Simulation summary

Calculations on NiCo5O12 (space group P-1) with r2SCAN+U+rVV10 yield a mean Bader charge (Ni) of 1.55 e, a mean Bader charge (Co) of 1.69 e and a mean Bader charge (O) of -0.83 e.

Calculations on Rb2PbBe2F8 (space group R-3m) with DFT-r2SCAN yield an electrons per atom (filled shells, F 2p) of 5.7 and a band centre from the valence band top (filled shells, F 2p) of -1.96 eV.

With r2SCAN+rVV10, we obtain for Ba3Sn2Bi3 (space group C2/m) a colour CIELAB (L*) of 74, a colour CIELAB (a*) of -2, a colour CIELAB (b*) of -1 and a colour CIELAB (C*) of 2.

Calculations on chalcopyrite zinc silicon diphosphide with DFT-r2SCAN yield a shear modulus of 59.9 GPa, a Young's modulus of 148 GPa, a Poisson ratio of 0.24, a density of 3.41 g/cm³, a hydrostatic bulk modulus of 93.7 GPa and a universal anisotropy index of 0.48. Experimentally, ZnSiP2 (I-42d) has a density of 3.39 g/cm³ (X-ray) and a bulk modulus of 97.5 GPa (powder).

With r2SCAN+SOC, we obtain for hole transport in AsCuGa2Se2 (space group I-4m2) (remark: The undoped crystal's own electrons and holes change the coefficient by 10 μV/K or more up to 10¹⁸ per cm³ at 300 K, up to 10¹⁹ at 600 K and up to 10²⁰ at 900 K, and the second set's often at heavier doping and lower temperature too. Those values, of which some even have their sign reversed, hang on the gap, and on giving electrons and holes the same relaxation time. r2SCAN usually makes a gap too narrow. HSE06 gives these bands a gap of 0.82 eV) a highest power factor over relaxation time (with a coefficient of at least 100 microvolt per K, 300 K) of 11 ×10¹⁰ W/(m K² s).

Calculations on Ba replacing Cs in Cl2Cs2F4Pt (space group I4/mmm) (1/8 substitution) with WC (remark: doubtful) yield a net spin moment of the cell of 0.000 μB and a largest spin moment on one atom of 0.000 μB.

Calculations on the (001) surface plane of Co2CrIr (space group Cmcm) (8.0 Å thick film) with DFT-r2SCAN (remark: doubtful) yield a surface energy of 2.78 J/m².

Calculations on MoTaW8 (space group P-1) with DFT-r2SCAN yield a volume of 16.0 Å³ per atom.

Calculations on CInTi6 (space group R-3) with DFT-r2SCAN yield a mean Bader basin volume (Ti) of 14.8 Å³, a mean Bader basin volume (In) of 27.2 Å³ and a mean Bader basin volume (C) of 14.6 Å³.

Calculations on a neutral missing Co atom in Al4Co2IrNi (space group R-3m) (at the Co-rich extreme) with DFT-r2SCAN yield a unrelaxed formation energy of 0.96 eV and a change of net moment of 1.9 μB.

With r2SCAN+SOC, we obtain for ordered Ba0.5Sr0.5Te0.5S0.5 (space group R3m) a valence spin splitting of 0.00 meV and a conduction spin splitting of 0.00 meV.

With DFT-r2SCAN, we obtain for YbCuGe (space group P63/mmc) a unscreened plasma energy of free electrons of 3.15 eV, a least unscreened plasma energy over polarisations of 2.13 eV, a lowest plasmon of 15.38 eV, a plasmonic quality −ε1/ε2 at 633 nm of 0.63, a sunlight absorbed by an opaque piece of 40 % and a daylight through a 10 nm film of 33 %.

Calculations on Ni3Pt4V2 (space group C2/m) with DFT-r2SCAN yield a nearest neighbours (V–Ni) of 2.50 Å and a nearest neighbours (Ni–Pt) of 2.56 Å.

Calculations on Cr3VW4 (space group P4/mmm) with DFT-r2SCAN yield a states at Fermi level with spin-orbit coupling of 0.56 per eV per atom and a cohesive energy with spin-orbit coupling of 5.60 eV/atom.

With r2SCAN+rVV10, we obtain for ordered GaGe0.5Si0.5Se (space group R3m) a formation energy of -0.44 eV per atom.

Calculations on Hg7S2Te5 (space group R3m) with MACE-MPA-0 (machine-learned potential) yield a volume of 34.3 Å³ per atom.